With r2SCAN, we obtain for ZrNiIn2 (Cmcm) an EFG tensor eigenvalue Vzz for Zr of -3.49 ×10²¹ V/m², an EFG asymmetry parameter η at the Zr site of 0.90, an abs(CQ) for Zr of 14.8 MHz, a max. NQR freq. (Zr) of 3.99 MHz, an EFG tensor eigenvalue Vzz for Ni of -2.61 ×10²¹ V/m² and an EFG asymmetry parameter η at the Ni site of 0.97.
Calculations on Ca2PN3 (Cmce) with r2SCAN yield an elastic shear modulus of 76.7 GPa, an E-modulus of 192 GPa, a Poisson ratio (ν) of 0.25, a crystal density of 3.38 g/cm³, an inverse volume compressibility of 129 GPa and a universal anisotropy index (5G_V/GR + KV/KR − 6) of 0.80.
With r2SCAN+rVV10, we obtain for Zn2Sb2S5 (Cmc2_1) a crystal density of 4.44 g/cm³, an energy above the convex hull of competing phases of 30 meV per atom and an atomization energy per atom of 3.28 eV atom⁻¹.
Calculations on tetragonal barium dioxide (+1.5% strain along [110], no Poisson relaxation) with PBEsol+D3(BJ) yield a theoretical lowest direct band-gap energy E_dir of 2.058 eV.
With r2SCAN+rVV10, we obtain for Bi2In2Te5 (P-3m1) an average Bader volume of Bi of 28.3 Å3, an average Bader volume of In of 22.9 Å3 and an average Bader volume of Te of 38.0 Å3.
With r2SCAN, we obtain for distrontium iridium tetroxide (I4/mmm) (remark: has imaginary modes; without LO-TO splitting) a highest optical phonon frequency at Γ of 682 cm-1. In the lab, Sr2IrO4 (layered perovskite (Ruddlesden-Popper n=1), I41/acd) shows a highest zone-centre phonon of 693 cm⁻¹ (single crystal, 50 K, Raman scattering).
With r2SCAN+rVV10 with HSE06 band edges, we obtain for monoclinic AlGa3N4(010) [wurtzite (11-20)]/hexagonal GaN(11-20) a valence band lineup (AlGa3N4 measured from GaN) of -0.301 eV and a conduction band lineup (AlGa3N4 measured from GaN) of 0.232 eV. In the lab, the interface of GaN with Al0.25Ga0.75N shows a conduction band offset of 0.36 eV (in size).
Calculations on Ga4SnO7 (Pmn2_1) with r2SCAN yield a Psp of 111 μC cm⁻², an upper limit of the energy barrier to polarisation reversal of 82.5 meV per atom, a polar double-well depth (upper bound) of 58.9 meV per atom, an upper bound on the ideal switching field of 31.8 MV/cm and an excess energy of the non-polar reference phase over the polar crystal of 58.9 meV per atom.
Calculations on PdS2F6 (P-1) with HSE06+BSE yield an EX (lowest bright state) of 2.398 eV.
Calculations on NaAgIn2S2Te2 (C2) with MACE-MPA-0+D3(BJ) (machine-learned potential) yield a bulk modulus B of 28 GPa.
With r2SCAN+SOC, we obtain for BeZn4SSe4 (R3m) a theoretical lowest direct band-gap energy E_dir of 2.097 eV.
With r2SCAN, we obtain for WMoN4 (P-6m2) a ΔHf of -0.39 eV atom⁻¹.